DFT results

r2SCAN meta-GGA predicts that an O3SeSr(10-1) slab (space group P2_1/m, monoclinic) (top layer Se, then 2 O) has an E − E_VBM of occupied surface states of 0.14 eV and a direction-averaged surface stress (tensile positive) of 0.1 N/m.

r2SCAN + SOC predicts that conduction electrons in Al4O11Y4 (space group Pm, monoclinic) has a thermoelectric power (TEP) at 300 K with doping of 1e+18 per cubic centimetre of -610 uV/K, a thermoelectric power (TEP) at 300 K with doping of 1e+19 per cubic centimetre of -412 uV/K, a thermoelectric power (TEP) at 300 K with doping of 1e+20 per cubic centimetre of -221 uV/K and a thermoelectric power (TEP) at 300 K with doping of 1e+21 per cubic centimetre of -66 uV/K.

r2SCAN meta-GGA predicts that Ba3O9Tm4 (space group R32, rhombohedral) has a root-mean-square displacement of barium along the c axis at 298 K of 0.195 Å, a u_rms of Ba perpendicular to c at 298 K of 0.106 Å, a root-mean-square displacement of thulium along the c axis at 298 K of 0.065 Å, a u_rms of Tm perpendicular to c at 298 K of 0.067 Å, a root-mean-square displacement of oxygen along the c axis at 298 K of 0.100 Å and a u_rms of O perpendicular to c at 298 K of 0.123 Å.

r2SCAN+D3(BJ) gives C10H12N2 (space group Cc, monoclinic) (at 1.5 gigapascals) a maximum first-shell bond length around hydrogen of 1.096 Å and a relative volume change of -6.866 %.

r2SCAN+rVV10 gives HfAsTe (space group Immm) a phonon mean-free-path at a normalised accumulated thermal conductivity of 0.5 at 300 K (Peierls–Boltzmann equation, r²SCAN) of 41.6 nm and a four-phonon scattering fraction for heat-carrying modes at 300 K from the Boltzmann transport equation with r2SCAN of 6.3 %.

When B4U (P4/mbm) is measured, the Debye temperature is 686.4 K (polycrystal, from elastic constants, resonant ultrasound). r2SCAN meta-GGA predicts that B4U (space group P4/mbm, tetragonal) (remark: metallic, and in good metals electrons carry most of the heat) has a B/G ratio of 0.97, a longitudinal elastic wave velocity (v_l) of 6.87 km s⁻¹, a transverse elastic wave velocity v_t of 4.52 km s⁻¹, a Debye velocity of 4.95 km s⁻¹, a Debye characteristic temperature of 682 K and a κ_ph,min of 1.9 W/m·K.

r2SCAN+U gives Mn3O32P8Zn9 (space group P-1, triclinic) a modulus of rigidity (G) of 30 GPa and a modulus of elasticity in tension of 80 GPa.

Experimentally, Bi2O3 (P21/c) has a band gap of 2.8 eV (approximate). PBE0 gives α-Bi2O3 (space group P21/c) a calculated E_gap of 4.26 eV.

r2SCAN meta-GGA gives Mn3Rh4Sb (space group I4/mmm, tetragonal) a formation energy from the elements of -0.53 eV/atom.

r2SCAN+U gives HgI6K2U (space group R3, rhombohedral) a net magnetization of 0.20 Bohr magnetons per atom.

r2SCAN shifted to the HSE06 gap gives CuF6Li2Na (space group R3, rhombohedral) a direct absorption onset at α = 1 μm⁻¹ of 4.46 eV, a calculated absorption edge offset above E_g of 0.23 eV, a direct absorption onset at α = 10 μm⁻¹ of 4.59 eV, a coefficient of direct absorption for 589 nm light of 0.00 per μm and a maximum theoretical PV efficiency for a 0.5-micrometer-thick absorber (direct absorption only) of 0.0 %.

r2SCAN meta-GGA predicts that Sc6Sb2Te3Se (space group C2/m) has a B_0 of 69 GPa.